{"compound": "YCo4Si", "space_group": "P-6m2", "method": "r2SCAN meta-GGA", "magnetisation μ_0M [T]": 0.78, "Fermi-level spin polarization [%]": -34, "measured": "YCo4Si (hexagonal CaCu5-type, P6/mmm): saturation moment per atom 0.4483 μB (powder, 5 K, SQUID magnetisation)"}
{"compound": "orthorhombic silver plutonium chloride (Ag2PuCl6)", "space_group": "Pnnm", "method": "r2SCAN+U", "magnetisation μ_0M [T]": 0.19}
{"compound": "tetragonal Ni-Rh compound Ni2Rh5", "space_group": "I4/mmm", "method": "r2SCAN meta-GGA", "magnetisation μ_0M [T]": 0.39, "Fermi-level spin polarization [%]": -13}
{"compound": "tetragonal Co12Ge4C", "space_group": "P4/mmm", "method": "r2SCAN meta-GGA", "magnetisation μ_0M [T]": 0.88, "Fermi-level spin polarization [%]": -41}
{"compound": "cubic radium cadmium rhenium oxide (Ra2CdReO6)", "space_group": "Fm-3m", "method": "r2SCAN meta-GGA", "magnetisation μ_0M [T]": 0.078}
{"compound": "CuSiF6·4H2O", "space_group": "P21/c", "method": "r2SCAN+U+rVV10", "magnetisation μ_0M [T]": 0.070}
{"compound": "hexagonal strontium iridium nitride (Sr3IrN3)", "space_group": "P6_3/m", "method": "r2SCAN meta-GGA", "magnetisation μ_0M [T]": 0.080, "Fermi-level spin polarization [%]": -66}
{"compound": "cubic magnesium aluminum oxide (Mg6AlO8)", "space_group": "Fm-3m", "method": "r2SCAN meta-GGA", "magnetisation μ_0M [T]": 0.079, "Fermi-level spin polarization [%]": -74}
{"compound": "cubic francium rubidium plutonium chloride (Fr2RbPuCl6)", "space_group": "Fm-3m", "method": "r2SCAN+U", "magnetisation μ_0M [T]": 0.15}
{"compound": "orthorhombic Co-Zn compound Co3Zn10", "space_group": "Fmm2", "method": "r2SCAN meta-GGA", "magnetisation μ_0M [T]": 0.28, "Fermi-level spin polarization [%]": -55}
{"compound": "orthorhombic cesium silver fluoride (Cs2AgF4)", "space_group": "Cmce", "method": "r2SCAN meta-GGA", "magnetisation μ_0M [T]": 0.078, "measured": "saturation moment per atom 0.1143 μB (K2NiF4-type layered perovskite, powder, 5 K, field-magnetization scan)"}
{"compound": "rhombohedral lithium plutonium zirconium sulfide (Li4Pu3ZrS8)", "space_group": "R-3m", "method": "r2SCAN meta-GGA", "magnetisation μ_0M [T]": 0.57, "Fermi-level spin polarization [%]": 100}
{"compound": "tetragonal Ni-Mn-Ga compound Ni2MnGa", "space_group": "I4/mmm", "method": "r2SCAN meta-GGA", "magnetisation μ_0M [T]": 1.15, "Fermi-level spin polarization [%]": -2, "measured": "Ni2MnGa (14M martensite): saturation magnetisation 0.603 T (nominal composition)"}
{"compound": "orthorhombic Ba-Zn compound Ba6Zn5", "space_group": "Immm", "method": "r2SCAN meta-GGA", "magnetisation μ_0M [T]": 0.013, "Fermi-level spin polarization [%]": 4}
{"compound": "cubic magnesium rhodium antimonide (MgRh2Sb)", "space_group": "Fm-3m", "method": "r2SCAN meta-GGA", "magnetisation μ_0M [T]": 0.15, "Fermi-level spin polarization [%]": 2}
{"compound": "rhombohedral rubidium lithium plutonium chloride (RbLi2PuCl6)", "space_group": "R-3", "method": "r2SCAN+rVV10", "magnetisation μ_0M [T]": 0.20}